Q: What does DFT-PBE give for ordered Zr0.5Ti0.5Pb (space group Pmma, orthorhombic) (uniaxial [100] strain of +3%) (remark: doubtful)?
A: The cell volume per atom is 23 Å³/atom.

Task: estimate the DFT-r2SCAN result for RuIrSi2 (space group P4/mmm, tetragonal) (in the RuCoSi2 lattice).
Answer: mean nearest-neighbour distance 2.451 Å and mean distance d_avg of the 8 nearest atoms from the Ir site 2.474 Å

Q: What does PBEsol with the coupling to phonons give for SrCu2 (space group I41/amd)?
A: The Sommerfeld coefficient is 3.65 mJ/(mol K²).

Task: estimate the DFT-PBE result for the (010) surface of Be3ZnSTeSe2 (space group Cm) (7.6 Å film).
Answer: surface ionization energy 6.0 eV

Q: What does r2SCAN+rVV10 give for ScMnAsO (space group P4/nmm)?
A: The crystallographic density Dx is 4.15 g cm⁻³, the atomization energy per atom is 5.31 eV atom⁻¹ and the D(EF) is 0.08 per eV per atom.

Q: What does r2SCAN+rVV10 give for LaTeCl (space group P4/nmm, tetragonal)?
A: The mean LO-phonon energy ELO is 23 meV and the total (electronic + ionic) dielectric constant used for polaron modeling is 16.5.

Q: What does PBEsol on HSE06 bands + SOC give for zinc-blende GaP (space group F-43m) (-0.75% biaxial strain in the (001) plane)?
A: The 300 K electron mobility averaged over x, y and z is 351.7 cm²/Vs, the average electron mobility in the strained plane at 300 K is 286.2 cm²/Vs, the cross-plane electron mobility (normal to the strained plane, 300 K) is 482.6 cm²/Vs, the μp at 300 K (isotropic average) is 307.2 cm²/Vs, the average hole drift mobility in the plane of strain at 300 K is 320.6 cm²/Vs and the hole drift mobility perpendicular to the plane of strain (T = 300 K) is 280.6 cm²/Vs.
Experimentally, unstrained GaP (F-43m) has an electron mobility of 0.019 m²/(V s) (293 K). Experimentally, unstrained GaP (sphalerite, F-43m) has a hole mobility of 150 cm²/(V s) (293 K).

Task: estimate the DFT-r2SCAN result for TbAuSi (space group P6_3mc, hexagonal).
Answer: crystallographic density Dx 10.28 g cm⁻³, energy relative to competing phases -20 meV atom⁻¹ and D(EF) 0.42 per eV per atom

Q: What does r2SCAN+rVV10 give for SrMn2Sb2 (space group P-3m1)?
A: The mh* along the heaviest direction is 1.36 m_0, the energy separation to the next band at the valence band maximum is 0.00 eV, the minimum energy separation to the next conduction band for states near the CBM is 0.77 eV and the minimum VB1–VB2 splitting over states near the VBM is 0.00 eV.

Q: What does DFT (LDA) give for PbZrO3 (space group Amm2) (+2% biaxial strain in the (001) plane)?
A: The cell volume per atom is 14 Å³/atom.
Measurements on unstrained PbZrO3 (Amm2) find a volume of 14.36 Å³/atom (diffraction).

Q: What does r2SCAN, with faces that PET-OMat relaxed and DFT didn't give for Zn4Ga (space group P-3m1, trigonal)?
A: The E_form (5 nm NP, MLFF-only slab relaxation) is 0.102 eV atom⁻¹.

Q: What does DFT (LDA) give for Ba2NCl (space group R-3m)?
A: The G_VRH is 21.54 GPa, the E_VRH is 56.73 GPa, the single-crystal elastic constant C11 is 76.56 GPa, the single-crystal elastic constant C12 is 33.73 GPa and the single-crystal elastic constant C13 is 39.00 GPa.

Q: What does r2SCAN+D4 give for Hg3PtSe2F6 (space group P-3m1, trigonal)?
A: The magnetic moment per atom is 0.0 Bohr magnetons per atom.

Q: What does DFT-PBEsol give for α-titanium (space group P6_3/mmc, hexagonal) (remark: without LO-TO splitting)?
A: The maximum zone-center phonon frequency (no LO-TO splitting) is 192 cm⁻¹.

Q: What does DFT-PBEsol give for Cu (copper) (space group Fm-3m, cubic)?
A: The highest zone-center phonon frequency of the computed cell is 256.7 cm⁻¹, the Hill-averaged Poisson ratio is 0.341, the speed of sound (longitudinal, polycrystalline) is 5.128 km/s, the aggregate shear-wave velocity VS is 2.522 km/s and the Debye temperature ΘD from the average sound velocity is 375.1 K.
In the lab, it shows a Poisson's ratio of 0.35 (fcc), a longitudinal speed of sound of 4760 m/s, or 4.76 km/s (fcc), a transverse speed of sound of 2.26 km/s (polycrystal, 293 K) and a Debye temperature of 344 K (fcc).

Q: What does PET-OMAD-S (machine-learned potential) give for SiC (silicon carbide) (space group P3m1, trigonal) (uniaxial [1-100] strain of -2%)?
A: The cell volume per atom is 11 Å³/atom.
Measurements on unstrained SiC (51-layer polytype, R3m) find a volume of 10.34 Å³/atom (diffraction).

Q: What does PBEsol+DMFT at 600 K with a fixed double counting give for MnCo2As (space group Fm-3m, cubic) (double counting: fixed, kelvin: 600)?
A: The relative DMFT spectral weight of the magnetic ions at the poorer gap edge (taken as 0 for no gap or a gap set by a wide band) is 0.0 %.

Q: What does PBE force theorem, Monte Carlo give for CsCoO2 (space group P2_12_12_1, orthorhombic) (transition: Néel)?
A: The Néel temperature T_N from force-theorem exchange parameters is 484 K.
Measurements on CsCoO2 (Cmce) find a Néel temperature of 423.7 K (by muon-spin relaxation).

Q: What does DFT-PBEsol give for a neutral Ni-on-S antisite in Ni3S4 (space group I41/amd) (28-atom cell)?
A: The DOS within ~0.4 eV of EF is 0.576 states/eV per atom.

Task: estimate the r2SCAN+rVV10 result for KAsSe2 (space group Cc, monoclinic).
Answer: energy released on O2 uptake 3.97 eV per molecule and O2 mass uptake (step 1) 11.8 %

Q: What does r2SCANh give for LuO(OH) (space group P21/m)?
A: The calculated direct gap Eg^dir is 5.37 eV, the crystallographic density Dx is 8.37 g cm⁻³ and the energy relative to competing phases is -19 meV atom⁻¹.

Q: What does DFT-r2SCAN give for Z-phase CrTaN (space group P4/nmm)?
A: The shear modulus of elasticity is 180.4 GPa and the Young's modulus is 442 GPa.

Task: estimate the DFT-r2SCAN result for ZnBe4Se5 (space group R3m).
Answer: energy relative to competing phases 33 meV atom⁻¹

Q: What does DFT-r2SCAN give for Li2FeO3 (space group C2, monoclinic)?
A: The crystallographic density Dx is 3.89 g cm⁻³, the energy relative to competing phases is 9 meV atom⁻¹ and the atomization energy per atom is 4.62 eV atom⁻¹.

Task: estimate the r2SCAN+rVV10 result for CuFeO(AsO4) (space group C2/c, monoclinic).
Answer: crystallographic density Dx 4.88 g cm⁻³, energy relative to competing phases 52 meV atom⁻¹ and atomization energy per atom 4.59 eV atom⁻¹

Task: estimate the DFT-PBEsol result for Al3P2As (space group P3m1, trigonal).
Answer: hole effective mass (harmonic mean over directions) 0.307 m_0, G_VRH 43.56 GPa, E_VRH 111.0 GPa, single-crystal elastic constant C11 148.4 GPa and single-crystal elastic constant C12 52.94 GPa

Task: estimate the LAK result for Cs3Y3N2 (space group P-62m).
Answer: DOS within ~0.4 eV of EF 0.815 states/eV per atom

Q: What does PBE+D3(BJ) give for ordered As2S1.5Se1.5 (space group Cm, monoclinic)?
A: The calculated minimum direct energy gap is 0.868 eV.

Q: What does DFT-PBEsol give for CsRbSe (space group P4/nmm)?
A: The Debye-averaged speed of sound is 1.45 km/s, the longitudinal sound velocity along the fastest direction is 2.60 km/s, the minimum acoustic velocity v_min over all propagation directions is 1.20 km/s, the acoustic impedance Z (polycrystal) is 9.2 MRayl and the Cahill–Watson–Pohl κL,min at T = 300 K is 0.22 W m⁻¹ K⁻¹.

Task: estimate the DFT-r2SCAN result for CaRuGe (space group P4/nmm).
Answer: crystallographic density Dx 5.74 g cm⁻³, energy relative to competing phases -48 meV atom⁻¹, atomization energy per atom 4.69 eV atom⁻¹ and D(EF) 0.33 per eV per atom

Q: What does DFT-HSE06 give for CsAgF4 (cesium tetrafluoroargentate(III)) (space group C2/m, monoclinic)?
A: The calculated energy band gap is 4.1 eV.

Task: estimate the rev-vdW-DF2 result for a 2D sheet of rhombohedral boron nitride (3L).
Answer: cleavage energy Ecl 0.4 J/m2